Calculated properties

* cubic Cs2CdZnF6 in Fm-3m, cubic: GW (G0W0 from PBE) computed smallest valence-to-conduction band gap at the same k-point 6.275 eV
* triclinic C3H15Mo3N3S4 in P-1, triclinic: r2SCAN+rVV10 cell volume per atom 10.8 Å^3/atom; vs experiment: volume = 11.07 Å³/atom (173 K, diffraction)
* MgNi2Sn2 in Pmmn: r2SCAN elastic constant C44 55.1 GPa, elastic constant C55 57.0 GPa, elastic constant C66 45.3 GPa
* monoclinic TaWCN in Pm, monoclinic: PBEsol electronic DOS in a window of about ±0.2 eV centered on the Fermi energy 0.077 states/eV per atom, Voigt–Reuss–Hill shear modulus 270.3 GPa, VRH Young's modulus 655.3 GPa, Poisson's ratio from the Hill-averaged bulk and shear moduli 0.212, vL (polycrystal) 6.919 km s⁻¹, vt (polycrystal) 4.181 km s⁻¹
* monoclinic CuHg2TeO6 in C2/m, monoclinic: r2SCAN Cu-projected spin moment magnitude from a calculation with spin-orbit coupling 0.64 μ_B
* monoclinic La4Ge5Si2 in P2/m, monoclinic: r2SCAN real part of the dielectric constant at a wavelength of 633 nm -3.8, imaginary part of the relative permittivity at 633 nm 19
* orthorhombic Sr2MgGa3 in Fmmm, orthorhombic: r2SCAN E_f -0.42 eV per atom
* hexagonal Sr3AlPO3 in P63/mmc, hexagonal: r2SCAN E_f -2.45 eV per atom
* hexagonal Cs2KAs in P63/mmc, hexagonal, 300 K: r2SCAN+rVV10 upper cut-off frequency enclosing 50% of the integrated spectral thermal conductivity κ(ω) 24 cm⁻¹, upper cut-off frequency enclosing 90% of the integrated spectral thermal conductivity κ(ω) 86 cm⁻¹
* AgCdInS3 in Cm, Y on Cd's site, in the growth that favours it most: r2SCAN+rVV10 with HSE06 band edges defect formation energy of the +1 charge state for EF at the valence band edge 0.61 eV, defect formation energy of the 0 charge state for EF at the valence band edge 1.84 eV
* rhombohedral FeSnF6·6H2O in R-3, rhombohedral: r2SCAN+U+rVV10 absolute value of eQV_zz/h at the oxygen nucleus 9.11 MHz, highest O NQR frequency 2.55 MHz, Vzz at the F nucleus 11.0 ×10²¹ V/m², EFG asymmetry parameter η at the F site 0.24
* orthorhombic Mg2Ni2Ge in Immm, orthorhombic: r2SCAN dip position in the reflection spectrum 400 nm, reflectivity at the bottom of the spectral dip 42 %
* h-BN in P63/mmc, hexagonal, V_{B}-C_{N} associate: r2SCAN (remark: C_N–v_B(+1) can rearrange into a lower defect; C_N–v_B(0) can rearrange into a lower defect; C_N–v_B can rearrange into a lower defect) metastable ε(0/+) − Ev 2.28 eV
* tetragonal CoCuGe in P4/nmm, tetragonal: r2SCAN Co 3d PDOS per atom integrated over occupied states 8.0, EF-referenced center of mass of the occupied Co 3d partial DOS -1.54 eV, Cu 3d PDOS per atom integrated over occupied states 9.7, EF-referenced center of mass of the occupied Cu 3d partial DOS -3.03 eV, Ge 4s PDOS per atom integrated over occupied states 1.5, EF-referenced center of mass of the occupied Ge 4s partial DOS -9.08 eV
* stannite Cu2ZnSiTe4 in I-42m, tetragonal: strained cells' stresses (r2SCAN) longitudinal modulus used as AMSET input 94 GPa
* cubic Ti4ON3 in Pm-3m, cubic: r2SCAN (1/ρ)(dρ/dT) at 300 K 0.39 % per K, volume resistivity at 77 K 3.3 micro-ohm cm, resistivity of a 8 nm nanowire along the most favorable of the three axes at 300 K 33 micro-ohm cm, current-weighted MFP at 300 K 2.2 nm, transport relaxation time τtr (Drude model, 300 K) 3.0 fs, κe (Wiedemann–Franz, 300 K) 26 W/(m·K)
* orthorhombic Ta4PtC2 in Cmcm, orthorhombic: r2SCAN R at λ = 450 nm 47 %, R at λ = 550 nm 53 %, R at λ = 633 nm 56 %, R at λ = 650 nm 57 %
* triclinic C20H18F4N2NiO6 in P-1, triclinic: r2SCAN+rVV10 magnetization M 0.04 μB per atom
* Hf2Bi in P63/mmc, (0001) surface: PBEsol γ_surf 1.08 J/m²
* monoclinic Sr2LaNbO6 in P21/c, monoclinic, electrons in the conduction band: HSE06+SOC peak τ-scaled power factor σS²/τ at 300 K under the constraint abs(S) ≥ 100 μV K⁻¹ 15 ×10¹⁰ W/(m K² s)
* MgCd2Zn2O5 in P1, -3% biaxial strain in the (001) plane, other dimensions held: r2SCAN average in-plane stress (tensile positive) -9.259 GPa
* HgC12N6H8Br2 in P-1: r2SCAN+rVV10 (remark: without LO-TO splitting) maximum zone-center phonon frequency (no LO-TO splitting) 3210 cm⁻¹
* Ca2WRe2O12 in C2/c, (11-1) surface: r2SCAN surface ionisation energy 8.14 eV
* monoclinic CdSO3 in P21/c, monoclinic: HSE06 computed Eg 4.93 eV